Calculated properties

Cl3O2Re in Pnnm by r²SCAN+rVV10 => heat capacity at 50 K and constant volume 40.2 J/(mol K), heat capacity at 100 K and constant volume 75.0 J/(mol K), heat capacity at 200 K and constant volume 109.8 J/(mol K), heat capacity at 298 K and constant volume 124.2 J/(mol K), heat capacity at 600 K and constant volume 140.4 J/(mol K), heat capacity at 1000 K and constant volume 145.8 J/(mol K)
Hf6VZn5 in Cmmm, (010) surface plane, 6.9 Å slab by PBEsol+DMFT => electronic heat capacity coefficient 36.25 mJ/(mol K²)
Be2C3Ti2 in R-3m by a learned potential, harmonic, on a structure that the potential relaxed and DFT didn't => edge ratio ν_high/ν_low of the lowest-lying vibrational band gap predicted by an ML potential (1 for a gapless spectrum) 1.01, zero-point vibrational energy (ZPVE) from a machine-learning interatomic potential 97.7 meV atom⁻¹, vibrational contribution to the entropy at T = 298 K (ML potential) 67.2 J/(mol K)
NiPt2Ta in Pmmn, (100) surface plane, 4.4 Å slab by PBEsol+DMFT => electronic heat capacity coefficient 12.160 mJ/(mol K²)
Fe4Si2Zr in P42/mnm by PBEsol+DMFT => electronic heat capacity coefficient 56.847 mJ/(mol K²)
AgBiCa in P63mc by ab initio molecular dynamics (r²SCAN, at a learned potential's melting point) => ΔH_fus (AIMD) 65.7 kJ/mol, relative volume change upon fusion 7.7 %, volume of the solid at the calculated melting point from ab initio molecular dynamics 29.53 Å^3/atom, AIMD liquid density at the calculated melting point 6.21 g/cm3, average atomic diffusion coefficient in the melt at the calculated melting point (AIMD) 2.4 10⁻⁵ cm²/s, AIMD density of states at the Fermi level of the liquid at the calculated melting point 0.36 per eV and atom
Eu3ReO6 in P21/c by DFT-r2SCAN => E above hull 25 meV atom⁻¹, cohesive energy 5.89 eV atom⁻¹, N(EF) 0.85 per eV per atom, unrenormalised electronic heat capacity coefficient 20.0 mJ/(mol K²), density 8.75 g/cm3, ΔEf with SOC -2.785 eV atom⁻¹
a-Si–Al–B–Ti–O (19.6 at.% Si, 9.6 at.% Al, 3.9 at.% B, 2.5 at.% Ti and 64.4 at.% O) by r²SCAN+rVV10 (remark: a learned potential made the glass; the cells have voids) => phonon entropy Sph (T = 300 K) 1.71 k_B per atom, zero-point energy 102 meV atom⁻¹
Co2Se2Tl in I4/mmm, (101) surface plane, 10.9 Å slab by PBEsol+DMFT => electronic heat capacity coefficient 18.170 mJ/(mol K²)
ε-iron (Fe) by DFT-PBEsol => lowest zone-center optical phonon frequency (negative if imaginary) 252.0 cm^-1, orientation-averaged linear thermal expansion coefficient αL(300 K) 7.175 ppm/°C, CTE perpendicular to c at 300 K 5.928 ppm/°C, linear thermal expansion coefficient parallel to the c axis at 300 K 9.668 ppm/°C, Grüneisen constant γ at 300 K 1.831, constant-pressure heat capacity (Cp) at 300 K 22.95 J/(mol K); vs measured: Fe (Im-3m): linear thermal expansion coefficient 12.1 10⁻⁶/K (298 K), Grüneisen parameter 1.6 (derived from expansion, compressibility and heat capacity), heat capacity 25.1 J/(mol K) (solid); Fe (cubic): linear thermal expansion coefficient 12 10⁻⁶/K (298 K); Fe (α, Im-3m): linear thermal expansion coefficient 12 10⁻⁶/K
CsV(SO4)2 in P-3 by r²SCAN+U => heat capacity at 50 K and constant volume 47 J/(mol K), heat capacity at 100 K and constant volume 95 J/(mol K), heat capacity at 200 K and constant volume 156 J/(mol K), heat capacity at 298 K and constant volume 196 J/(mol K), heat capacity at 600 K and constant volume 257 J/(mol K), heat capacity at 1000 K and constant volume 282 J/(mol K)
Zr2MoSi2 in P4/mbm by PBEsol+DMFT => electronic heat capacity coefficient 3.875 mJ/(mol K²)
Y8Ge3Se4S in R-3m by DFT-r2SCAN => E above hull 4 meV atom⁻¹, cohesive energy 5.40 eV atom⁻¹, N(EF) 0.22 per eV per atom, unrenormalised electronic heat capacity coefficient 8.5 mJ/(mol K²), density 5.42 g/cm3
β-Ni2P2Th by DFT-r2SCAN => E above hull 44 meV atom⁻¹, cohesive energy 5.48 eV atom⁻¹, N(EF) 0.43 per eV per atom, unrenormalised electronic heat capacity coefficient 5.10 mJ/(mol K²), density 9.04 g/cm3, ΔEf with SOC -1.072 eV atom⁻¹
CaGaO5Te in C2/c by DFT-r2SCAN => E above hull 136 meV atom⁻¹, cohesive energy 4.60 eV atom⁻¹, N(EF) 0.11 per eV per atom, unrenormalised electronic heat capacity coefficient 2.08 mJ/(mol K²), density 4.91 g/cm3, ΔEf with SOC -1.914 eV atom⁻¹
δ1-molybdenum mononitride (MoN) by DFT-r2SCAN => lowest zone-center optical phonon frequency (negative if imaginary) 495.9 cm^-1, orientation-averaged linear thermal expansion coefficient αL(300 K) 7.334 ppm/°C, CTE perpendicular to c at 300 K 6.060 ppm/°C, linear thermal expansion coefficient parallel to the c axis at 300 K 9.881 ppm/°C, Grüneisen constant γ at 300 K 2.405, constant-pressure heat capacity (Cp) at 300 K 41.56 J/(mol K)
Co2Rh2Ru3 in R-3m by PBEsol+DMFT => electronic heat capacity coefficient 41.307 mJ/(mol K²)
CaCo2F8Zn in Cmmm by r²SCAN+U => entropy of lattice vibrations at 50 K 23 J/(mol K), entropy of lattice vibrations at 100 K 83 J/(mol K), entropy of lattice vibrations at 200 K 205 J/(mol K), entropy of lattice vibrations at 298 K 302 J/(mol K), entropy of lattice vibrations at 600 K 496 J/(mol K), entropy of lattice vibrations at 1000 K 644 J/(mol K)
AlAuCuMg in F-43m by DFT-r2SCAN => E above hull 89 meV atom⁻¹, cohesive energy 3.50 eV atom⁻¹, N(EF) 0.23 per eV per atom, unrenormalised electronic heat capacity coefficient 2.20 mJ/(mol K²), density 8.49 g/cm3, ΔEf with SOC -0.364 eV atom⁻¹
MoPtS6Ti in P3m1 by PBEsol+DMFT => electronic heat capacity coefficient 3.519 mJ/(mol K²)
Ca2LiPt4Si3 in P-4m2 by DFT-r2SCAN => E above hull 0.0 meV atom⁻¹, cohesive energy 5.26 eV atom⁻¹, N(EF) 0.50 per eV per atom, unrenormalised electronic heat capacity coefficient 11.8 mJ/(mol K²), density 9.13 g/cm3, ΔEf with SOC -0.989 eV atom⁻¹
LiNbO3-type magnesium metasilicate (MgSiO3) by DFT-PBEsol => lowest zone-center optical phonon frequency (negative if imaginary) 271.8 cm^-1, mean electronic dielectric constant ε∞ 3.352, orientation-averaged linear thermal expansion coefficient αL(300 K) 5.622 ppm/°C, Grüneisen constant γ at 300 K 1.213, constant-pressure heat capacity (Cp) at 300 K 81.95 J/(mol K), standard entropy at 298.15 K 55.95 J/(mol K); vs measured: MgSiO3 (Pbca): electronic permittivity 2.69 (along b, 60 K, polarised infrared reflectance), Grüneisen parameter 1.05 (single crystal, 295 K); MgSiO3 (orthorhombic): heat capacity 82.25 J/(mol K) (298 K); MgSiO3 (phase not stated): standard entropy 15.4 cal/(mol K) (298 K); MgSiO3 (steatite): linear thermal expansion coefficient 10.51 10⁻⁶/K (298 to 773 K)
rock salt titanium carbide (TiC), +1% uniaxial strain parallel to [111] by PBEsol+DMFT => electronic heat capacity coefficient 0.684 mJ/(mol K²); vs measured: unstrained TiC (B1 (NaCl type), Fm-3m): Sommerfeld coefficient 0.51 mJ/(mol K²)
IrNi2Pd in R-3m by DFT-r2SCAN => E above hull 56 meV atom⁻¹, cohesive energy 5.09 eV atom⁻¹, N(EF) 0.78 per eV per atom, unrenormalised electronic heat capacity coefficient 7.32 mJ/(mol K²), density 13.42 g/cm3, ΔEf with SOC 0.032 eV atom⁻¹